Calculated properties

Rh(001) on LaAlO3(10−10) (rhombohedral perovskite structure) / r2SCAN+rVV10 with HSE06 band edges / Schottky barrier height for electrons 2.21 eV
CoRu3 [Imm2] / DFT-HSE06 / average DOS within approximately ±0.2 eV of the Fermi level 0.612 states/eV per atom / degree of spin polarisation around E_F -8.00 % / largest atomic spin magnetic moment 2.112 μB
Co4CuSe8 [F-43m], +2.4% uniaxial deformation along [001], cell otherwise fixed / DFT-r2SCAN / average nearest-neighbour interatomic distance 2.355 Å / shortest bond length from Cu to its first coordination sphere 2.359 Å / longest center-to-vertex distance in the Cu coordination polyhedron 2.359 Å
CoCs2F6 [Fm-3m] / r2SCAN+U / absolute difference between majority- and minority-spin VBM energies 0.38 eV / energy separation between the spin-up and spin-down conduction band minima 0.44 eV
BaAg [Cmcm] / DFT-r2SCAN / K_0 23 GPa
LiNTeTh [R-3m] / r2SCAN+D4 / cell volume per atom 21.4 Å³ per atom
(001)-oriented OSc3Y surface [P2_1/c], Sc2O termination above YSc / DFT-r2SCAN / E_vac − E_F 2.89 eV
V2MoIr [P4/mmm] / MACE-MPA-0 (machine-learned potential) / minimum optical phonon frequency ω_min at the Γ point (imaginary modes negative) 84.30 1/cm
WSe2 on PbBi2Te4 / r2SCAN+rVV10 / binding energy E_b 15.14 meV Å⁻² / interlayer distance d 3.60 Å
BaCuPrS3 [Cmcm] / DFT-HSE06 (remark: 4f levels left out) / calculated energy gap 2.04 eV; vs measured: BaCuPrS3 (Pnma): band gap = 2.1 eV (powder)
MgSnZn4 [F-43m] / DFT-r2SCAN / average net Bader charge per Mg atom 1.55 e / average net Bader charge per Zn atom -0.31 e / average net Bader charge per Sn atom -0.30 e
cadmium sulfide (0001)A (P6_3mc) covered by PbBi2S4(100) (Pnma) / r2SCAN+rVV10 / ideal work of separation 0.593 J m-2 / d_min (film–substrate) 2.70 Å / interface dipole Δ -0.288 eV
NaTiI4 [P2/m] / DFT-HSE06 / size of the largest magnetic moment inside any titanium atomic sphere 0.95 μB
NaS4Sc3 [R-3m] / r2SCAN+rVV10, for the best-conducting or the mean polarisation / lowest plasmon energy (best-conducting or mean polarization) 1.89 eV
alpha-B2O3 [P3121], +1.5% uniaxial strain along [0001] / DFT-PBEsol (remark: doubtful) / harmonic mean of the directional hole effective masses 3.327 mₑ
Pt3Se7TeTi [Cm] / HSE06+D3(BJ) / average DOS within approximately ±0.4 eV of the Fermi level 0.076 states/eV per atom
AlGa2Sr [Pnma] / DFT-r2SCAN / cell volume per atom 22.8 Å³ per atom
ordered Ba0.5Sr0.5Zn [P4/mmm] / DFT-r2SCAN / imaginary dielectric function ε_2 (interband only) at 3 eV 3.9 / imaginary dielectric function ε_2 (interband only) at 5 eV 3.0
AlCoCuNi [Pmmm] / TM / average DOS within approximately ±0.4 eV of the Fermi level 0.727 states/eV per atom / degree of spin polarisation around E_F -45.94 % / largest atomic spin magnetic moment 0.879 μB
MnN3Sr [Cmcm] / DFT-r2SCAN / plasma energy 2.16 eV / root mean square (RMS) electron velocity on the Fermi surface 3.04 ×10⁵ m/s / interconnect figure of merit ρλ 33.7 ×10⁻¹⁶ Ω m² / smallest intraband plasma frequency 0.76 eV / largest principal plasma frequency 2.99 eV / ρ_0λ along the best axis 18.2 ×10⁻¹⁶ Ω m²
θ-Al2O3 [C2/m], S on the O site, 4i, frac. coords. 0.16 0 0.61, growth conditions minimizing the defect's E_form / r2SCAN with HSE06 band edges (remark: further charges may be stable) / formation energy at the VBM for charge state +4 -2.25 eV / formation energy at the VBM for charge state +3 -1.42 eV / formation energy at the VBM for charge state +2 -0.93 eV / formation energy at the VBM for charge state +1 0.22 eV / formation energy at the VBM for charge state 0 1.57 eV
R-3m Al4C3(0001) on P63mc ZnO(0001)A / r2SCAN+rVV10 with HSE06 band edges / valence band offset (Al4C3 relative to ZnO) 1.96 eV / conduction band offset (Al4C3 relative to ZnO) 1.58 eV
ordered Ga0.5Al0.5As0.5Sb0.5 [Pmm2] / SCAN / calculated energy gap 0.39 eV
Ag2Si2Yb [I4/mmm] / DFT-r2SCAN / average net Bader charge per Yb atom 1.48 e / average net Bader charge per Ag atom -0.35 e / average net Bader charge per Si atom -0.39 e